Calculated properties

1. monoclinic ordered GeTe₀.₅Se₀.₅ (C2/m, monoclinic): HSE06 computed band gap 0.00 eV
2. orthorhombic cuprous oxide (Cu₂O) (Imma, orthorhombic): N12 (remark: doubtful: so small a gap may close between the k-points) computed band gap 0.09 eV; vs experimental value: Cu2O (phase not stated): band gap 2.17 eV (4.2 K, yellow exciton series limit, dipole-forbidden direct gap, exciton absorption spectroscopy)
3. monoclinic Gd₃CI₃ (P2₁/m, monoclinic): r2SCAN+rVV10 computed band gap 0.20 eV
4. monoclinic AgCuLi₂Sr₂O₄ (C2, monoclinic): DD-r2SCANH computed band gap 3.91 eV
5. monoclinic silver carbonate (Ag₂CO₃) (P2₁/m, monoclinic): HISS computed band gap 2.89 eV; vs experimental value: band gap 2.5 eV (monoclinic)
6. trigonal VInScCl₆ (P3̄1c, trigonal): HSE06 computed band gap 3.12 eV
7. orthorhombic NiIrMnV (Pmmm, orthorhombic): WC (remark: doubtful) computed band gap 0.00 eV
8. GaSe (Cm): HISS+SOC computed band gap 1.65 eV; vs experimental value: GaSe (phase not stated): band gap 2.09 eV (298 K)
9. orthorhombic Fe₂PuAsN (Cmcm, orthorhombic): HSE06 computed band gap 0.00 eV
10. Cd2ZnSe2Te (I-4m2): GW (G0W0 from r2SCAN) computed band gap 1.49 eV
11. trigonal BiSb₂Te₃ (P3̄m1, trigonal): r2SCAN+rVV10 computed band gap 0.00 eV
12. trigonal MgSe₂O₆F₂ (P3̄, trigonal): HSE06 computed band gap 5.91 eV
13. rocksalt strontium oxide: HSE06+D3(BJ) computed band gap 4.77 eV; vs experimental value: band gap 5.7 eV
14. Y2Co3Ge (R-3m): HSE06 computed band gap 0.00 eV
15. tetragonal InCuGeO₄ (I4̄, tetragonal): MS-PBEl computed band gap 0.00 eV
16. triclinic Ga₇In₅ (P1, triclinic): HSE06 computed band gap 0.00 eV
17. BiAsTe (Pnma): TPSS computed band gap 0.23 eV
18. tetragonal Rh₃Sc₂Ca (P4/mmm, tetragonal), on the lattice of CaSc2Pt3: r2SCAN computed band gap 0.00 eV
19. orthorhombic Cu₄Ag₃InCo₂ (Amm2, orthorhombic): HSE06 computed band gap 0.00 eV
20. hexagonal GaHgMn₄C₂ (P6̄m2, hexagonal), no spin: r2SCAN computed band gap 0.00 eV
21. orthorhombic Sr₂OCN₂ (Pnma, orthorhombic): HSE06 computed band gap 5.06 eV
22. orthorhombic FeVGe (Ima2, orthorhombic): r2SCAN computed band gap 0.00 eV
23. hexagonal gadolinium metaborate (GdB₃O₆) (P6̄c2, hexagonal): HSE06 computed band gap 5.89 eV
24. hexagonal NpFrSe₂ (P6₃/mmc, hexagonal): HSE06 computed band gap 1.53 eV
25. orthorhombic ordered Sn₀.₁₂₅Si₀.₈₇₅ (Amm2, orthorhombic): LDA (remark: doubtful: the gap is so narrow that the bands may be crossed or inverted) computed band gap 0.12 eV
26. monoclinic SnHgCs₂Te₄ (C2/c, monoclinic): DD-r2SCANH with spin-orbit coupling computed band gap 1.52 eV
27. chalcopyrite CdSiAs2 (I-42d), +2% uniaxial strain along [001]: r2SCAN computed band gap 1.08 eV; vs experimental value: unstrained CdSiAs2 (I-42d): band gap 1.55 eV
28. tetragonal ordered Ga₁.₅Al₀.₅O₃ (I4₁/amd, tetragonal): HSE06 computed band gap 3.94 eV; vs experimental value: Ga1.5Al0.5O3 (alloy, monoclinic beta, C2/m): band gap 5.15 eV (film, XPS energy loss onset)
29. NaAsF4 (P21/c): HSE06 computed band gap 6.67 eV
30. trigonal NaCsPH (P3m1, trigonal): DD-r2SCANH computed band gap 2.51 eV
31. monoclinic Pt₆RhFe₃ (P2₁/m, monoclinic): r2SCAN computed band gap 0.00 eV
32. Tl4Al2SiTe2S5 (P-1): HSE06 computed band gap 1.22 eV